Calculated properties

RbPb2Br5 (space group I4/mcm); DFT-r2SCAN; a 8.485 Å; lattice constant c 14.864 Å; vs experiment: a = 8.43, c = 14.5 Å (K3_4)
Zr2PdSi2 (space group Immm), under uniaxial strain of +1% in the [010] direction; DFT-r2SCAN; a 3.796 Å; lattice parameter b 5.461 Å; lattice constant c 8.235 Å; calculated density 6.713 g/cm³; average distance from each atom to its closest neighbor 2.562 Å; smallest first-neighbour distance of palladium 2.444 Å
Ti3Mo4 (space group I4/mmm), (001) in-plane biaxial strain of +1.6%; DFT-r2SCAN; a 3.192 Å; lattice constant c 22.34 Å; calculated density 7.696 g/cm³; average distance from each atom to its closest neighbor 2.722 Å; smallest first-neighbour distance of titanium 2.736 Å; maximum first-shell bond length around titanium 3.389 Å
Rb4AlGa3Si2Ge2 (space group Imm2), under uniaxial strain of +1.6% in the [001] direction; DFT-r2SCAN; a 4.214 Å; lattice parameter b 23.13 Å; lattice constant c 7.437 Å; calculated density 3.572 g/cm³; average distance from each atom to its closest neighbor 2.890 Å; smallest first-neighbour distance of rubidium 3.774 Å
Y2Sc5InN8 (space group C2/m); DFT-r2SCAN; a 10.86 Å; lattice parameter b 3.279 Å; lattice constant c 11.31 Å
Hf3Ti2Se7Te3 (space group P3m1); r2SCAN+rVV10; a 3.741 Å; lattice constant c 31.79 Å; calculated density 6.752 g/cm³; average distance from each atom to its closest neighbor 2.665 Å
FeAl6Ge2 (space group P-62m); DFT-r2SCAN; a 6.709 Å; lattice constant c 3.646 Å; calculated density 4.241 g/cm³; average distance from each atom to its closest neighbor 2.474 Å; minimum atomic pair distance r_min 2.437 Å
silicon(IV) oxide (SiO2) (space group C2/m); DFT-HSE06; a 10.41 Å; lattice parameter b 15.13 Å; lattice constant c 8.955 Å; calculated density 1.762 g/cm³; average distance from each atom to its closest neighbor 1.605 Å; lattice angle β of the conventional cell 105.4 degrees; vs experiment: SiO2 (amorphous, fused quartz): density = 2200 kg/m³, or 2.2 g/cm³ (298 K)
BaIn2O4 (space group Fd-3m), P = 6 GPa; DFT-r2SCAN; a 9.511 Å; calculated density 6.653 g/cm³; average distance from each atom to its closest neighbor 2.225 Å; smallest first-neighbour distance of oxygen 2.194 Å; maximum first-shell bond length around oxygen 2.411 Å; volumetric strain -4.375 %
Sc2HfNiCu2Al3 (space group Amm2); DFT-r2SCAN; a 3.506 Å; lattice parameter b 11.98 Å; lattice constant c 6.890 Å; calculated density 6.141 g/cm³; average distance from each atom to its closest neighbor 2.581 Å; minimum atomic pair distance r_min 2.439 Å
Cd2Hg2SeS2Te (space group Pm), under uniaxial strain of -1% in the [010] direction; DFT-r2SCAN; a 7.095 Å; lattice parameter b 4.300 Å; lattice constant c 7.529 Å; calculated density 6.482 g/cm³; average distance from each atom to its closest neighbor 2.608 Å; smallest first-neighbour distance of tellurium 2.787 Å
ScGe3O6H3 (space group R3m); DFT-r2SCAN; a 11.32 Å; lattice constant c 4.951 Å; calculated density 3.281 g/cm³; average distance from each atom to its closest neighbor 1.405 Å; smallest first-neighbour distance of scandium 2.015 Å; maximum first-shell bond length around scandium 2.276 Å
rhombohedral beta-CuCNS; DFT-r2SCAN; a 3.786 Å; lattice constant c 16.38 Å; vs experiment: a = 3.857, c = 16.449 Å (3-layer polytype, powder X-ray diffraction)
graphite (carbon) (space group P63/mmc); optB86b-vdW; a 2.467 Å; lattice constant c 6.640 Å; vs experiment: a = 2.46, c = 6.74 Å (graphite)
hafnium(IV) selenide (HfSe2) (space group R-3m); r2SCAN+D3(BJ); a 3.746 Å; lattice constant c 19.04 Å; calculated density 7.242 g/cm³; average distance from each atom to its closest neighbor 2.663 Å; vs experiment: HfSe2 (P-3m1): density = 7.46 g/cm³
La2Ir3RhGe4 (space group P-4m2); DFT-r2SCAN; a 4.299 Å; lattice constant c 10.12 Å